Simulation summary

ZnMnP2O7 (space group P21/c, #14); r²SCAN+U; G 51.8 GPa; elastic modulus 136 GPa; Poisson coefficient 0.32; calculated density 3.90 g/cm³; bulk modulus (K) 120 GPa; elastic anisotropy (universal index) 0.50
BaMo6S8 (space group R-3); r2SCAN meta-GGA; V/N 20.1 Å³ per atom [lab value: volume 19.54 Å³/atom (177 K, diffraction)]
single-layer GeSe in contact with Zn(0001); r²SCAN+rVV10 with HSE06 band edges (remark: this method failed a lab check: a barrier's change between two contacts, against spectra); Schottky barrier to the conduction band 0.764 eV; Schottky barrier to the valence band 1.11 eV
AlN (aluminium nitride), shear strain of +1.12% between the [0001] and [11-20] directions; r2SCAN meta-GGA (remark: without LO-TO splitting); maximum zone-center phonon frequency (no LO-TO splitting) 740 cm-1 [lab value: AlN (F-43m): highest zone-centre phonon 646 cm⁻¹ (film, infrared spectroscopic ellipsometry)]
MnTiF6 (manganese fluorotitanate) (space group Fm-3m, #225), (100) facet, terminated by F over MnTiF4, from the bulk band edges; r²SCAN+U; surface ionisation energy 7.70 eV
Sr5Si3 (space group I4/mcm, #140); r2SCAN meta-GGA; Re εr at 633 nm wavelength 14; imaginary part of the dielectric function at 633 nm 12
LuScSe2O6F2 (space group Pm, #6); HSE06+BSE (remark: doubtful); binding energy Eb of the lowest-energy direct exciton 1.208 eV; lowest dipole-allowed exciton energy 4.242 eV; index of refraction n at a wavelength of 589 nm accounting for electron-hole attraction 1.890
MgHf2S4 (space group C2/m, #12); r2SCAN meta-GGA; V/N 19.7 Å³ per atom